Calculations on Ga3As2Sb [I-4m2] with PBEsol yield a lowest optical phonon at the zone centre (negative if imaginary) of 56.09 cm⁻¹, a mean linear thermal expansion coefficient at 300 K of 6.425 10⁻⁶/K, a mean Grüneisen parameter at 300 K of 0.752, a heat capacity at constant pressure at 300 K of 141.54 J/(mol K) and an entropy at 298.15 K of 211.14 J/(mol K). Calculations on InAl2N3 [I-4m2] with PBEsol yield a lowest optical phonon at the zone centre (negative if imaginary) of 156.6 cm⁻¹, a mean linear thermal expansion coefficient at 300 K of 3.487 10⁻⁶/K, a mean Grüneisen parameter at 300 K of 0.793, a heat capacity at constant pressure at 300 K of 101.52 J/(mol K) and an entropy at 298.15 K of 86.46 J/(mol K). Calculations on D022-TiGa3 [I4/mmm] with PET-OMAD-S (machine-learned potential) yield a lowest optical phonon at the zone centre (negative if imaginary) of 113.1 cm⁻¹, a mean linear thermal expansion coefficient at 300 K of 14.12 10⁻⁶/K, a thermal expansion coefficient across the c axis at 300 K of 11.39 10⁻⁶/K, a thermal expansion coefficient along the c axis at 300 K of 19.57 10⁻⁶/K, a mean Grüneisen parameter at 300 K of 1.721 and a heat capacity at constant pressure at 300 K of 96.24 J/(mol K). With PET-OMAD-S (machine-learned potential), we obtain for PtCu3 [Pm-3m] (at 1.5 GPa) a lowest optical phonon at the zone centre (negative if imaginary) of 136.7 cm⁻¹, a mean linear thermal expansion coefficient at 300 K of 12.57 10⁻⁶/K, a mean Grüneisen parameter at 300 K of 2.224, a heat capacity at constant pressure at 300 K of 97.08 J/(mol K) and an entropy at 298.15 K of 137.92 J/(mol K). With PBEsol, we obtain for D022 NbPd3 a lowest optical phonon at the zone centre (negative if imaginary) of 154.9 cm⁻¹, a mean linear thermal expansion coefficient at 300 K of 8.904 10⁻⁶/K, a thermal expansion coefficient across the c axis at 300 K of 7.477 10⁻⁶/K, a thermal expansion coefficient along the c axis at 300 K of 11.76 10⁻⁶/K, a mean Grüneisen parameter at 300 K of 2.288 and a heat capacity at constant pressure at 300 K of 98.12 J/(mol K). With PBEsol, we obtain for wurtzite ZnSe a lowest optical phonon at the zone centre (negative if imaginary) of 53.27 cm⁻¹, a mean linear thermal expansion coefficient at 300 K of 7.143 10⁻⁶/K, a thermal expansion coefficient across the c axis at 300 K of 7.374 10⁻⁶/K, a thermal expansion coefficient along the c axis at 300 K of 6.680 10⁻⁶/K, a mean Grüneisen parameter at 300 K of 0.794 and a heat capacity at constant pressure at 300 K of 47.54 J/(mol K). As measured, ZnSe (F-43m) has a linear thermal expansion coefficient of 7.1 10⁻⁶/K (273 K), a linear thermal expansion coefficient of 7.6 10⁻⁶/K (300 K) and a heat capacity of 49 J/(mol K) (polycrystal, CVD). As measured, ZnSe (zincblende, F-43m) has a linear thermal expansion coefficient of 7.6 10⁻⁶/K and a Grüneisen parameter of 0 (low-temperature limit, from thermal expansion). Calculations on hexagonal close-packed Mg with PBEsol yield a lowest optical phonon at the zone centre (negative if imaginary) of 128.8 cm⁻¹, a mean linear thermal expansion coefficient at 300 K of 22.91 10⁻⁶/K, a thermal expansion coefficient along the c axis at 300 K of 24.90 10⁻⁶/K, a mean Grüneisen parameter at 300 K of 1.489, a heat capacity at constant pressure at 300 K of 24.47 J/(mol K) and an entropy at 298.15 K of 31.50 J/(mol K). Experimentally, it has a linear thermal expansion coefficient of 25 10⁻⁶/K (fibre), a linear thermal expansion coefficient of 26 10⁻⁶/K (along c, 293 K), a Grüneisen parameter of 1.42, a heat capacity of 24.91 J/(mol K) (hcp, 298 K) and a standard entropy of 32.7 J/(mol K) (298.15 K, evaluated compilation). With PBEsol, we obtain for Heusler HfNi2Al [Fm-3m] a lowest optical phonon at the zone centre (negative if imaginary) of 116.5 cm⁻¹, a mean linear thermal expansion coefficient at 300 K of 10.46 10⁻⁶/K, a mean Grüneisen parameter at 300 K of 1.890, a heat capacity at constant pressure at 300 K of 96.84 J/(mol K) and an entropy at 298.15 K of 133.20 J/(mol K). Calculations on Ti [P6/mmm] (external pressure of 12 GPa) with PBEsol yield a lowest optical phonon at the zone centre (negative if imaginary) of 141.2 cm⁻¹, a mean linear thermal expansion coefficient at 300 K of 5.547 10⁻⁶/K, a thermal expansion coefficient across the c axis at 300 K of 7.471 10⁻⁶/K, a thermal expansion coefficient along the c axis at 300 K of 1.697 10⁻⁶/K, a mean Grüneisen parameter at 300 K of 1.025 and a heat capacity at constant pressure at 300 K of 23.60 J/(mol K). In experiments on Ti (P6/mmm) at ambient pressure, the linear thermal expansion coefficient is 8.36 10⁻⁶/K (polycrystal, 300 K, X-ray diffraction), the linear thermal expansion coefficient is 8.44 10⁻⁶/K (polycrystal, in the basal plane, 300 K, X-ray diffraction) and the linear thermal expansion coefficient is 8.25 10⁻⁶/K (polycrystal, along c, 300 K, X-ray diffraction). In experiments on Ti (P63/mmc) at ambient pressure, the Grüneisen parameter is 1.09 and the heat capacity is 25 J/(mol K) (at STP). With PBEsol, we obtain for TaAs2 [I4/mmm] a lowest optical phonon at the zone centre (negative if imaginary) of 166.1 cm⁻¹, a mean linear thermal expansion coefficient at 300 K of 10.90 10⁻⁶/K, a thermal expansion coefficient across the c axis at 300 K of 10.71 10⁻⁶/K, a thermal expansion coefficient along the c axis at 300 K of 11.27 10⁻⁶/K, a mean Grüneisen parameter at 300 K of 2.138 and a heat capacity at constant pressure at 300 K of 73.83 J/(mol K). With PET-OMAD-S (machine-learned potential), we obtain for LuPd2Sn [Fm-3m] a lowest optical phonon at the zone centre (negative if imaginary) of 74.90 cm⁻¹, a mean linear thermal expansion coefficient at 300 K of 18.61 10⁻⁶/K, a mean Grüneisen parameter at 300 K of 3.003, a heat capacity at constant pressure at 300 K of 102.72 J/(mol K) and an entropy at 298.15 K of 186.36 J/(mol K). With PBEsol, we obtain for NaTiS2 [R-3m] a lowest optical phonon at the zone centre (negative if imaginary) of 153.7 cm⁻¹, a mean linear thermal expansion coefficient at 300 K of 16.60 10⁻⁶/K, a thermal expansion coefficient across the c axis at 300 K of 17.48 10⁻⁶/K, a thermal expansion coefficient along the c axis at 300 K of 14.83 10⁻⁶/K, a mean Grüneisen parameter at 300 K of 1.539 and a heat capacity at constant pressure at 300 K of 94.20 J/(mol K). Calculations on chalcopyrite ZnSnP2 [I-42d] with PBEsol yield a lowest optical phonon at the zone centre (negative if imaginary) of 78.82 cm⁻¹, a mean linear thermal expansion coefficient at 300 K of 5.166 10⁻⁶/K, a mean Grüneisen parameter at 300 K of 0.678, a heat capacity at constant pressure at 300 K of 89.76 J/(mol K) and an entropy at 298.15 K of 119.64 J/(mol K). In experiments on it, the standard entropy is 138.6 J/(mol K). With PET-OMAD-S (machine-learned potential), we obtain for hexagonal NbB2 a lowest optical phonon at the zone centre (negative if imaginary) of 402.6 cm⁻¹, a mean linear thermal expansion coefficient at 300 K of 8.317 10⁻⁶/K, a thermal expansion coefficient across the c axis at 300 K of -4.090 10⁻⁶/K, a thermal expansion coefficient along the c axis at 300 K of 33.13 10⁻⁶/K, a mean Grüneisen parameter at 300 K of 2.062 and a heat capacity at constant pressure at 300 K of 50.70 J/(mol K). When it is measured, the linear thermal expansion coefficient is 8 10⁻⁶/K (300 to 1300 K), the linear thermal expansion coefficient is 5.51 10⁻⁶/K (polycrystal, in the basal plane, 298 to 1023 K, high-temperature X-ray diffraction), the linear thermal expansion coefficient is 8.4 10⁻⁶/K (along c) and the heat capacity is 48 J/(mol K) (hexagonal). With PBEsol, we obtain for ScAu2Mg [Fm-3m] a lowest optical phonon at the zone centre (negative if imaginary) of 65.77 cm⁻¹, a mean linear thermal expansion coefficient at 300 K of 14.60 10⁻⁶/K, a mean Grüneisen parameter at 300 K of 2.125, a heat capacity at constant pressure at 300 K of 99.12 J/(mol K) and an entropy at 298.15 K of 165.68 J/(mol K). With PET-OMAD-S (machine-learned potential), we obtain for Cd2ZnSe3 [I-4m2] a lowest optical phonon at the zone centre (negative if imaginary) of 41.49 cm⁻¹, a mean linear thermal expansion coefficient at 300 K of 6.036 10⁻⁶/K, a mean Grüneisen parameter at 300 K of 0.646, a heat capacity at constant pressure at 300 K of 144.24 J/(mol K) and an entropy at 298.15 K of 245.52 J/(mol K). With PBEsol, we obtain for hexagonal La2O3 [P-3m1] (external pressure of 6 GPa) a lowest optical phonon at the zone centre (negative if imaginary) of 112.1 cm⁻¹, a mean linear thermal expansion coefficient at 300 K of 8.748 10⁻⁶/K, a mean Grüneisen parameter at 300 K of 1.569, a heat capacity at constant pressure at 300 K of 107.10 J/(mol K) and an entropy at 298.15 K of 121.30 J/(mol K). In the lab, La2O3 (P-3m1) at ambient pressure shows a linear thermal expansion coefficient of 11.9 10⁻⁶/K (298 to 1053 K) and a heat capacity of 108.8 J/(mol K) (298.15 K, evaluated compilation). In the lab, La2O3 (hexagonal, P-3m1) at ambient pressure shows a standard entropy of 127.3 J/(mol K) (298.15 K). Calculations on half-Heusler YNiSb with PET-OMAD-S (machine-learned potential) yield a lowest optical phonon at the zone centre (negative if imaginary) of 168.1 cm⁻¹, a mean linear thermal expansion coefficient at 300 K of 10.64 10⁻⁶/K, a mean Grüneisen parameter at 300 K of 1.601, a heat capacity at constant pressure at 300 K of 72.45 J/(mol K) and an entropy at 298.15 K of 103.47 J/(mol K). With PET-OMAD-S (machine-learned potential), we obtain for Li2PdAl [F-43m] a lowest optical phonon at the zone centre (negative if imaginary) of 204.7 cm⁻¹, a mean linear thermal expansion coefficient at 300 K of 17.96 10⁻⁶/K, a mean Grüneisen parameter at 300 K of 1.468, a heat capacity at constant pressure at 300 K of 87.80 J/(mol K) and an entropy at 298.15 K of 99.64 J/(mol K). Calculations on Si2N2O [Cmc21] (at 8 GPa) with PET-OMAD-S (machine-learned potential) yield a lowest optical phonon at the zone centre (negative if imaginary) of 214.8 cm⁻¹, a mean linear thermal expansion coefficient at 300 K of 3.615 10⁻⁶/K, a mean Grüneisen parameter at 300 K of 0.503, a heat capacity at constant pressure at 300 K of 68.10 J/(mol K) and an entropy at 298.15 K of 52.35 J/(mol K). Measurements on Si2N2O (Cmc21) at ambient pressure find a linear thermal expansion coefficient of 4.3 10⁻⁶/K (ceramic, 298 to 1273 K). Measurements on Si2N2O (sinoite, Cmc21) at ambient pressure find a standard entropy of 44.26 J/(mol K) (298.15 K). Calculations on SrCd2Ge2 [I4/mmm] with PET-OMAD-S (machine-learned potential) yield a lowest optical phonon at the zone centre (negative if imaginary) of 38.51 cm⁻¹, a mean linear thermal expansion coefficient at 300 K of 20.88 10⁻⁶/K, a mean Grüneisen parameter at 300 K of 1.786, a heat capacity at constant pressure at 300 K of 125.75 J/(mol K) and an entropy at 298.15 K of 228.50 J/(mol K). With PET-OMAD-S (machine-learned potential), we obtain for half-Heusler LiGaSi a lowest optical phonon at the zone centre (negative if imaginary) of 272.7 cm⁻¹, a mean linear thermal expansion coefficient at 300 K of 15.04 10⁻⁶/K, a mean Grüneisen parameter at 300 K of 1.286, a heat capacity at constant pressure at 300 K of 66.66 J/(mol K) and an entropy at 298.15 K of 75.99 J/(mol K). Calculations on MoAs [I4_1md] with PBEsol yield a lowest optical phonon at the zone centre (negative if imaginary) of 125.0 cm⁻¹, a mean linear thermal expansion coefficient at 300 K of 6.300 10⁻⁶/K, a mean Grüneisen parameter at 300 K of 1.570, a heat capacity at constant pressure at 300 K of 47.16 J/(mol K) and an entropy at 298.15 K of 56.86 J/(mol K). Calculations on SrAg2Ge2 [I4/mmm] with PET-OMAD-S (machine-learned potential) yield a lowest optical phonon at the zone centre (negative if imaginary) of 50.57 cm⁻¹, a mean linear thermal expansion coefficient at 300 K of 21.50 10⁻⁶/K, a mean Grüneisen parameter at 300 K of 2.245, a heat capacity at constant pressure at 300 K of 126.15 J/(mol K) and an entropy at 298.15 K of 210.35 J/(mol K).